First-principles data

GW (G₀W₀@r²SCAN) gives minrecordite CaZn(CO3)2 a calculated energy gap of 7.53 eV. r2SCAN gives cesium hexachlorohafnate (Cs2HfCl6) (space group P63mc) a ρ of 3.83 g/cc, a decomposition energy ΔEd (compound minus competing phases) of -64 meV atom⁻¹ and an E_coh of 4.06 eV/atom. When Cs2HfCl6 (Fm-3m) is measured, the density is 3.9 g/cm³ (single crystal). r2SCAN gives Mn6CoZnC2 (space group Fm-3m) a net magnetic moment μ of 2.11 μB/atom. PBEsol gives Lu2ZrB6 (space group R-3m) a bulk modulus of 208 GPa. r2SCAN gives Au3Ag2Cu7 (space group P-4m2) (remark: doubtful) an electronic density of states near the Fermi level (within about 0.4 eV) of 0.230 states/eV per atom. HSE06 predicts that BiNbO2Cl4 (space group Pm) has a calculated minimum direct energy gap of 1.84 eV. PBEsol gives wurtzite GaP (space group P63mc) a hole effective mass mh* harmonically averaged over directions of 0.258 m0, a G_Hill of 52.56 GPa, a Young's modulus E in the Hill approximation of 130.6 GPa, a stiffness matrix element C11 of 161.2 GPa and a stiffness matrix element C12 of 53.23 GPa. Experimentally, GaP (F-43m) has a shear modulus of 56 GPa (polycrystal, 298 K) and a Young's modulus of 140 GPa. Experimentally, GaP (cubic, F-43m) has a hole mass of 0.6 m_e. SevenNet-0 (machine-learned potential) gives MgCoNi2C (space group P4/mmm) a lowest optical-branch frequency at the BZ center (negative for an imaginary mode) of -45.84 cm-1. r2SCAN predicts that scandium orthoaluminate (ScAlO3) (space group R-3) has a volume of 10.0 Å³/atom. Measurements on ScAlO3 (Pnma) find a volume of 9.30 Å³/atom (293 K, diffraction). the Bethe-Salpeter equation (on r²SCAN's bands) gives KHgI (space group P4/nmm) a Bethe-Salpeter binding energy Eb of the first singlet exciton of 1.229 eV, an energy of the first bright exciton relative to the lowest singlet exciton of 0.000 meV, a first bright exciton's total oscillator strength of 4.22 per nm³ and a singlet–triplet energy gap ΔEST of 996.4 meV. r2SCAN gives TiAgAl2 (space group P4/mmm) a volume of 16.1 Å³/atom. PBEsol predicts that hexagonal lanthanum(III) chloride (-4.5% biaxial strain in the (0001) plane) (remark: without LO-TO splitting) has a top zone-centre optical mode of 268 cm-1. Experimentally, unstrained LaCl3 (P63/m) has a highest zone-centre phonon of 217 cm⁻¹ (Raman scattering).